Simulation summary

Calculations on HfTaB4 (P6/mmm, no. 191) with r2SCAN yield a reflectance at 450 nm of 44 %, a reflectance at 550 nm of 57 %, a reflectance at 633 nm of 61 % and a reflectance at 650 nm of 62 %.
Calculations on Ba2Sr4Cd3Mo3O18 (P-3) with HSE06 yield a theoretical minimum vertical gap between the valence and conduction bands of 3.82 eV.
Calculations on HfZr2 (P6/mmm, no. 191) (under biaxial strain of -1.5% in the (0001) plane, other dimensions fixed) with AM05 yield a density of states N(E) averaged over approximately E_F ± 0.2 eV of 0.728 states/eV per atom, an average Fermi velocity of 4.087 10⁵ m/s, an E_strained − E_unstrained of 8.601 meV/atom and a mean biaxial stress (tension positive) of -4.230 GPa.
With r2SCAN, we obtain for Co2FeAl (Fm-3m, no. 225) a calculated density of 7.36 g/cm³, a decomposition energy (negative if stable) of -8 meV/atom, a cohesive energy per atom of 4.82 eV atom⁻¹ and a DOS at the Fermi level of 0.23 per eV per atom.
Calculations on NiZn2Ga (P6_3/mmc, no. 194) with PBEsol yield a volume per atom of 14 Å3/atom.
With CAM-B3LYP, we obtain for potassium trihydrogen selenite (KH3Se2O6) (Pbcn, no. 60) (using the r2SCAN-rVV10 relaxed structure) a theoretical minimum vertical gap between the valence and conduction bands of 9.27 eV. Experimentally, KH3Se2O6 (Pbcn) has an optical gap of 4.9 eV (single crystal, 298 K, approximate value, optical absorption edge).
With r²SCAN+rVV10, we obtain for R-3m Ge4As2Te7(0001) on R3m InSe(0001) an ideal work of separation (W_sep) of 0.29 J/m2, a shortest interfacial contact distance of 3.97 angstrom and an interface dipole of -0.14 eV.
With PET-OMat-S (machine-learned potential), we obtain for Cu6MgAl (Fm-3m, no. 225) (lattice fixed to that of Pt6MgAl) a wavenumber of the lowest-lying optical phonon at the Brillouin zone centre (negative if imaginary) of 66.94 cm-1.
With r²SCAN+rVV10, we obtain for MgGa2Te4 (P-42m) (at 600 K) a phonon frequency below which 50% of the heat is carried for a grain size of 100 nm of 41 cm-1 and a phonon frequency below which 90% of the heat is carried for a grain size of 100 nm of 84 cm-1.
With r2SCAN, we obtain for Rb2Cu(H2P2O7)2·2H2O (P-1, no. 2) an energy above the hull (EAH) of 5 meV/atom, a cohesive energy per atom of 4.48 eV atom⁻¹ and a calculated density of 2.73 g/cm³.
Calculations on A15 triniobium aluminide with r2SCAN (remark: In frozen waves, with the same functional and other k-points, the mode nearest to the one at 112i cm⁻¹ lies at 89i, so that frequency is doubtful; In frozen waves, with the same functional and other k-points, the mode nearest to the one at 49i cm⁻¹ lies at 89i, so that frequency is doubtful) yield a bulk modulus (K) of 165 GPa. When it is measured, the bulk modulus is 177 GPa (powder).
Calculations on hexagonal holmium manganite (P6_3cm, no. 185) with r²SCAN+U yield an incompressibility of 172 GPa.
Calculations on Sr2Mn2CmO7 (I4mm) with r²SCAN+U yield a volume per atom of 12 Å3/atom.
Calculations on TlTcF6 (R-3m) with r2SCAN yield a ratio of bulk modulus to shear modulus of 3.55, a speed of sound (longitudinal) of 2.27 km/s, a v_t of 1.03 km/s, a Debye velocity of 1.16 km/s, a Debye temperature θ_D of 137 K and a minimal lattice thermal conductivity (k_min) of 0.38 W/m·K.
With r2SCAN, we obtain for Mg3Al2 (Cmmm) a first-neighbor distance r(Al–Al) of 2.70 angstrom and a shortest Mg–Al bond length of 2.87 angstrom.
Calculations on Pb2TeI2 (P-3m1, no. 164) with r²SCAN+rVV10 shifted to the HSE06 gap yield a theoretical absorption onset energy minus bandgap of 0.40 eV, a direct-transition absorption onset at α = 10 × 10⁴ cm⁻¹ of 2.74 eV, an α at 589 nm (direct transitions only) of 0.21 per μm and a η_max of an ideal 0.5 μm thick solar cell (direct transitions only) of 14.1 %.
Calculations on Sr4SbAsO (I4mm, no. 107) with r²SCAN+rVV10 yield a Sr root mean square displacement (1D RMSD) at 298 K of 0.110 angstrom, a Sb root mean square displacement (1D RMSD) at 298 K of 0.095 angstrom, an As root mean square displacement (1D RMSD) at 298 K of 0.100 angstrom and an O root mean square displacement (1D RMSD) at 298 K of 0.098 angstrom.
With HSE06, we obtain for the C_i-C_Si complex in 4H-carborundum (P6_3mc, no. 186) (remark: another spin is within 0.1 eV) a total magnetic moment in charge state 0 of 0 Bohr magnetons.
Calculations on Ca8AuBi5 (I-4, no. 82) with r²SCAN shifted to the HSE06 gap + SOC yield a n_∞ of 3.88, a high-frequency dielectric constant of 15.0, a 589 nm refractive index of 3.73, a double refraction at long wavelengths of 0.202, a 589 nm birefringence of 0.229 and a direct-transition absorption onset at α = 1 × 10⁴ cm⁻¹ of 0.71 eV.
Calculations on Ni3Pd12Cu (P4/mmm, no. 123) with r2SCAN yield a magnetization of 0.34 T.
Calculations on KBeScTe3 (Cmcm) with HSE06 yield a theoretical minimum vertical gap between the valence and conduction bands of 1.71 eV, a bandgap calculated with spin–orbit coupling (SOC) of 1.35 eV and a theoretical smallest same-k valence-to-conduction gap with SOC of 1.47 eV.
Calculations on the Ca2N/AlGaAs2(110) interface with r2SCAN yield an interfacial energy γ of -0.27 J/m2.
With r2SCAN, we obtain for HoRu2Ge2 (I4/mmm, no. 139) a ρλ figure of merit along the worst transport axis of 19.1 ×10⁻¹⁶ Ω m².
With r2SCAN, we obtain for the (130) surface plane of ZnInGeAs3 (C222_1, no. 20) (remark: on (130), N next to Ge, H to As) a dissociation barrier of adsorbed NH3 (r2SCAN) of 0.93 eV, a transition-state (TS) energy for NH3 splitting at the r2SCAN level of -0.24 eV and a r2SCAN energy of NH3 fragments coadsorbed on neighboring sites of -0.70 eV.